Fe4Pd4Ni5 in I4/m by EAM (force field) (remark: without LO-TO splitting) → highest zone-center phonon frequency 256 cm⁻¹
AgPtCuAl in Pmmm by HSE06 (remark: without LO-TO splitting) → highest zone-center phonon frequency 242 cm⁻¹
Ti6CO2 in P-31m by MACE-MPA-0 (machine-learned potential) (remark: without LO-TO splitting) → highest zone-center phonon frequency 514 cm⁻¹
UPtSb in P63/mmc by PBEsol (remark: doubtful: this method may have relaxed the cell to another structure than the given one; without LO-TO splitting) → highest zone-center phonon frequency 160 cm⁻¹
URu2Si2 in I4/mmm by r²SCAN, harmonic (remark: without LO-TO splitting) → highest zone-center phonon frequency 417 cm⁻¹ [measured: highest zone-centre phonon = 429.1 cm⁻¹ (body-centred tetragonal, single crystal, inelastic neutron scattering)]
Sr2HoMoO6 in P21/c by r²SCAN+U (remark: without LO-TO splitting) → highest zone-center phonon frequency 787 cm⁻¹
BaNiRhP2 in I-4m2 by r2SCAN (remark: without LO-TO splitting) → highest zone-center phonon frequency 364 cm⁻¹
Cs2ThF6 in Immm by r2SCAN (remark: without LO-TO splitting) → highest zone-center phonon frequency 464 cm⁻¹
Ba2CaSnSe4 in P2/m by r²SCAN+rVV10 (remark: without LO-TO splitting) → highest zone-center phonon frequency 191 cm⁻¹
C2FNO in P-1 by r²SCAN+D3(BJ)-ATM (remark: without LO-TO splitting) → highest zone-center phonon frequency 2317 cm⁻¹
Z-phase TaCrN, (001) in-plane biaxial strain of +0.75% by MACE-MPA-0 (machine-learned potential) (remark: without LO-TO splitting) → highest zone-center phonon frequency 402 cm⁻¹
Bi(HSeO3)(SeO3) in Cmc21 by r²SCAN+rVV10 (remark: without LO-TO splitting) → highest zone-center phonon frequency 3696 cm⁻¹
V3Sb2S6 in P63/mcm by r2SCAN (remark: without LO-TO splitting) → highest zone-center phonon frequency 456 cm⁻¹
Y2TeH4 in R-3m by MACE-MPA-0 (machine-learned potential) (remark: without LO-TO splitting) → highest zone-center phonon frequency 1085 cm⁻¹
Cd2Zn3S2Te3 in R3m by PBEsol (remark: without LO-TO splitting) → highest zone-center phonon frequency 311 cm⁻¹
TiNb2CoCu6 in P4mm by PET-OMat-S (machine-learned potential) (remark: without LO-TO splitting) → highest zone-center phonon frequency 269 cm⁻¹